With PET-OMAD-S (machine-learned potential), we obtain for rhombohedral B6Sc2Zr (#166) an orientation-averaged linear thermal expansion coefficient αL(300 K) of 5.484 10⁻⁶/K, a Grüneisen coefficient at a temperature of 300 K of 1.157, a constant-pressure heat capacity (Cp) at 300 K of 147.78 J/(mol K) and an absolute entropy at 298.15 K of 105.21 J/(mol K).

As measured, AsNb (Weyl semimetal phase, I41md) at ambient pressure has a heat capacity of 46.08 J/(mol K) (single crystal, 300 K, thermal relaxation calorimetry). With PET-OMAD-S (machine-learned potential), we obtain for tetragonal AsNb (#109) (external pressure of 2.5 GPa) a lowest zone-center optical phonon frequency (negative if imaginary) of 142.3 cm⁻¹, an orientation-averaged linear thermal expansion coefficient αL(300 K) of 7.474 10⁻⁶/K, a Grüneisen coefficient at a temperature of 300 K of 1.632, a constant-pressure heat capacity (Cp) at 300 K of 46.38 J/(mol K) and an absolute entropy at 298.15 K of 56.12 J/(mol K).

With PBEsol, we obtain for cubic La4P3Se (#221) an orientation-averaged linear thermal expansion coefficient αL(300 K) of 9.088 10⁻⁶/K, a Grüneisen coefficient at a temperature of 300 K of 1.484, a constant-pressure heat capacity (Cp) at 300 K of 193.04 J/(mol K) and an absolute entropy at 298.15 K of 276.32 J/(mol K).

With PET-OMAD-S (machine-learned potential), we obtain for shandite Ni3Pb2S2 a lowest zone-center optical phonon frequency (negative if imaginary) of 46.21 cm⁻¹, an orientation-averaged linear thermal expansion coefficient αL(300 K) of 18.65 10⁻⁶/K, a linear thermal expansion coefficient perpendicular to the c axis at 300 K of -0.482 10⁻⁶/K, a linear thermal expansion coefficient parallel to the c axis at 300 K of 56.91 10⁻⁶/K, a Grüneisen coefficient at a temperature of 300 K of 1.639 and a constant-pressure heat capacity (Cp) at 300 K of 167.79 J/(mol K).

With PET-OMAD, harmonic, at constant volume, on a structure that the potential relaxed and DFT didn't, we obtain for trigonal BaHPbTl (#156) (element: Ba) a constant-volume heat capacity CV at 298 K (MLIP, harmonic approximation) of 86.8 J/(mol K).

In the lab, PbSe (Fm-3m) at ambient pressure shows a linear thermal expansion coefficient of 19.4 10⁻⁶/K (298 K) and a heat capacity of 50.2 J/(mol K). In the lab, PbSe (NaCl type, Fm-3m) at ambient pressure shows a Grüneisen parameter of 1.65 and a standard entropy of 24.5 cal/(mol K) (298 K). With PBEsol, we obtain for rock salt PbSe (#225) (external pressure of 2 GPa) an orientation-averaged linear thermal expansion coefficient αL(300 K) of 14.17 10⁻⁶/K, a Grüneisen coefficient at a temperature of 300 K of 1.796, a constant-pressure heat capacity (Cp) at 300 K of 50.12 J/(mol K) and an absolute entropy at 298.15 K of 97.22 J/(mol K).

Calculations on Cs2KLuF6 (Fm-3m) (temperature: 300) with self-consistent phonons (a learned potential corrected by r²SCAN, on DFT's structure as the potential relaxed it when warm) yield a SCPH phonon entropy Sph(300 K) from an ML potential with an r²SCAN correction of 373 J/(mol K) and an onset temperature of phonon stability (SCPH, ML potential corrected to r²SCAN) of 50 K.

In the lab, W (Im-3m) shows a linear thermal expansion coefficient of 4.5 10⁻⁶/K (fiber), a Grüneisen parameter of 1.54 (293 K), a heat capacity of 24.6 J/(mol K) (bcc, 293 K) and a standard entropy of 32.64 J/(mol K) (bcc, 298.15 K). Calculations on cubic W (#229) with PBEsol yield an orientation-averaged linear thermal expansion coefficient αL(300 K) of 4.344 10⁻⁶/K, a Grüneisen coefficient at a temperature of 300 K of 1.668, a constant-pressure heat capacity (Cp) at 300 K of 24.21 J/(mol K) and an absolute entropy at 298.15 K of 32.96 J/(mol K).

With PET-OMAD-S (machine-learned potential), we obtain for tetragonal IrRh (#123) an orientation-averaged linear thermal expansion coefficient αL(300 K) of 6.495 10⁻⁶/K, a Grüneisen coefficient at a temperature of 300 K of 2.285, a constant-pressure heat capacity (Cp) at 300 K of 47.90 J/(mol K) and an absolute entropy at 298.15 K of 64.24 J/(mol K).

With PET-OMat, quasi-harmonic to first order, at constant pressure (on a structure that the potential relaxed and DFT didn't), we obtain for cubic Pa (#225) a heat capacity at constant pressure at 300 K by a learned potential of 24.7 J/(mol K).

Calculations on tetragonal HTa (#119) (element: H) with PET-OMat, harmonic (on a structure that the potential relaxed and DFT didn't) yield an ω_upper/ω_lower of the lowest phonon gap (MLIP, 1 if none) of 4.74, a vibrational zero-point energy calculated with a machine learning force field of 134.2 meV/atom, a vibrational entropy at 298 K from a machine-learning potential of 37.8 J/(mol K), a constant-volume heat capacity CV at 298 K (MLIP, harmonic approximation) of 26.0 J/(mol K), an average vibrational frequency of H from a machine-learning potential of 1302 cm⁻¹ and an rms displacement of H along one axis at 298 K from a machine-learned potential of 0.124 Å.

With r²SCAN, quasi-harmonic to first order, at constant pressure, with the electrons' part, if any, we obtain for BaCu2Se2 (I4/mmm) a constant-pressure heat capacity Cp at 300 K computed with the r2SCAN functional of 129.0 J/(mol K).